Calculated properties

compound, space group, system, theory, volume per atom [Å^3/atom], experimental value
Rh3CuB2, Ibam, -, r²SCAN, 11, -
ordered In0.875Al0.125As, Pmmm, -, PET-MAD-S 1.6 (machine-learned potential), 22, -
PbBi2S4, R-3m, -, DFT-LDA, 25, PbBi2S4 (Pnma): volume = 25.19 Å³/atom (diffraction)
ordered Hf2.5Zr0.5C2, C2/m, -, r²SCAN, 15, -
Zn6STe5, P3m1, (10-10) plane strained biaxially by -3%, r²SCAN, 26, -
Mg4HgO5, I4/m, -, SevenNet-0 (machine-learned potential), 11, -
HfSiO4, I41/amd, +0.5% [001] uniaxial strain, GAM, 11, unstrained HfSiO4 (I41/amd): volume = 10.73 Å³/atom (diffraction)
InAl4P5, R3m, at 3 GPa, r²SCAN, 21, -